* SrIrGaSn [R3m]: r²SCAN average Bader volume of Sr 20.2 Å^3, average Bader volume of Ir 28.8 Å^3, average Bader volume of Ga 18.4 Å^3, average Bader volume of Sn 29.0 Å^3
* ScAl₂SiNO [R3̄m, rhombohedral]: LDA mean density of states in a window of roughly ±0.4 eV centred on EF 0.483 states/eV per atom
* Ti2AlC [R3m]: r²SCAN reflectance at 450 nm 43 %, reflectance at 550 nm 44 %, reflectance at 633 nm 45 %, reflectance at 650 nm 44 %
* CsK₂Ho(PO₄)₂ [P3̄m1, trigonal], Ba substitutional on Cs (Ba_Cs): HSE06 (remark: further charges may be stable; 4f levels left out) (+1/−1) charge transition level above the VBM 5.86 eV, (+1/−1) charge transition level below the CBM 0.95 eV
* LaPd₆Si₄ [P6̄m2, hexagonal]: r²SCAN electron–phonon mass-enhancement parameter λ 0.37, partial λ of the lowest three phonon branches relative to λ_tot 22 %, superconducting transition temperature 0.14 K, Tc^aniso 0.21 K, Tc (McMillan) 0.17 K, superconducting transition temperature from the Allen–Dynes formula 0.18 K
* MnGa [R3̄m, rhombohedral]: r²SCAN formation energy from the elements -0.17 eV/atom
* Ti8Pb3Ge [Imm2]: MACE-MPA-0 (machine-learned potential) B0 125 GPa
* Mn₃Co [Fm3̄m, cubic]: PBEsol (remark: doubtful) computed band gap 0.00 eV
* RbNaHfCl₆ [P3̄1c, trigonal]: r2SCAN + SOC spin splitting of the valence band 0.00 meV, valence-band spin-splitting constant 0.00 eV Å, spin-orbit-induced spin splitting in the conduction band 0.00 meV, conduction-band spin-splitting constant α 0.00 eV Å
* BiGaO₃ [Pnma, orthorhombic]: r²SCAN (remark: has imaginary modes; without LO-TO splitting) highest-frequency Γ mode without LO–TO splitting 654 1/cm
* LuₓTb₁₋ₓVO₄ (x = 0.75) [I4₁/amd, tetragonal], chemically disordered alloy: r²SCAN average volume per atom 12.9 Å^3/atom
* BaSrPd2In4 [Amm2]: r²SCAN elastic stiffness C44 23.1 GPa, elastic stiffness C55 21.0 GPa, elastic stiffness C66 44.3 GPa
* MnPdGe [P-62m]: r²SCAN formation energy from the elements -0.40 eV/atom
* MgScGaO₄ [Imma, orthorhombic], Zn substitutional on Sc (Zn_Sc): r2SCAN with HSE06 band edges (remark: further charges may be stable) unpaired electron number in the q = 0 state 1, unpaired electron number in the q = -1 state 0.00
* PtZn3 [I4/mmm]: r2SCAN, at 300 K with vibrations r2SCAN volume at 300 K including vibrational effects 14.14 Å^3/atom
* Zr2Se5 [P21/m]: r2SCAN+rVV10 average volume per atom 24.9 Å^3/atom
* MoTe₂/GaTe heterobilayer: r2SCAN+rVV10 areal binding energy 14.0 meV/Å², interlayer separation 3.90 Å, potential step due to the interface dipole 0.0124 eV
* CdBe₃Se₄ [R3m, rhombohedral]: r²SCAN net spin moment 0.00 μ_B/atom
* La3RhTe2 [I4/mmm]: r²SCAN mean density of states in a window of roughly ±0.2 eV centred on EF 0.700 states/eV per atom
* C₂₀H₁₈ [C2, monoclinic], under an applied pressure of 3 GPa: rVV10 average volume per atom 7.5 Å^3/atom [lab value: C20H18 (C2) at ambient pressure: volume 9.16 Å³/atom (130 K, diffraction)]
* Mg₄As₂O [I4/mmm, tetragonal]: HSE06 optical permittivity ε_opt 7.99, index of refraction (n) 2.83, birefringence 0.016, sub-gap reflectivity R 0.228, electronic polarizability volume 19.2 Å³ per formula unit
* SrPt₃As [P4mm, tetragonal]: r²SCAN average Bader charge of Sr 1.44 e, average Bader charge of Pt -0.53 e, average Bader charge of As 0.15 e
* Ba₂CdThTe₅ [Cmc2₁, orthorhombic]: r2SCAN+rVV10 formation energy from the elements -1.55 eV/atom
* BaZrWO₆ [P3̄1c, trigonal]: HSE06 optical permittivity ε_opt 3.62, index of refraction (n) 1.90, birefringence 0.226, sub-gap reflectivity R 0.097, electronic polarizability volume 15.9 Å³ per formula unit
* MgZnGa [I4mm, tetragonal]: RPA@r2SCAN (remark: doubtful: it includes the strain energy of another functional's geometry) formation energy from the elements -0.01 eV/atom
* ScPt₅Al₂ [I4/mmm, tetragonal]: r²SCAN mean density of states in a window of roughly ±0.2 eV centred on EF 0.190 states/eV per atom, Voigt–Reuss–Hill shear modulus 90.21 GPa, E_VRH 236.7 GPa, elastic stiffness coefficient c11 305.3 GPa, elastic stiffness coefficient c12 164.9 GPa, elastic stiffness coefficient c13 165.0 GPa
* CdAl₄As₄Se [R3m, rhombohedral]: HSE06 computed band gap 2.22 eV
* Li₄Ti₃V₃Sb₂O₁₆ [P1, triclinic]: r2SCAN+U average Bader charge of Li 0.90 e, average Bader charge of Ti 2.34 e, average Bader charge of V 2.01 e, average Bader charge of Sb 2.01 e, average Bader charge of O -1.29 e
* ZnSnP₂(101)/MgSiAs₂(101) heterojunction, lattice match 2: r2SCAN+rVV10 with HSE06 band edges (remark: not checked against measurements) valence band offset Ev(ZnSnP₂) − Ev(MgSiAs₂) 0.17 eV, conduction band offset Ec(ZnSnP₂) − Ec(MgSiAs₂) 0.13 eV
* 4H-stannic sulfide [P6₃mc, hexagonal], sheared by +3.6% between the [0001] and [11̄00] axes: rVV10 computed minimum vertical band gap 1.192 eV [lab value: unstrained SnS2 (CdI2 type (C6), P-3m1): smallest direct gap 2.88 eV (direct transition, optical absorption)]
* NpH3CPO5 [P-1]: r2SCAN+rVV10 convex hull distance ΔE_hull 210 meV atom⁻¹, E_coh 5.22 eV/atom, mass density 4.21 g/cm³, formation energy per atom including spin-orbit coupling -1.826 eV/atom
* KLa₅V₂O₁₃ [C2/m, monoclinic]: r²SCAN average Bader charge of K 0.84 e, average Bader charge of La 2.17 e, average Bader charge of V 2.21 e, average Bader charge of O -1.24 e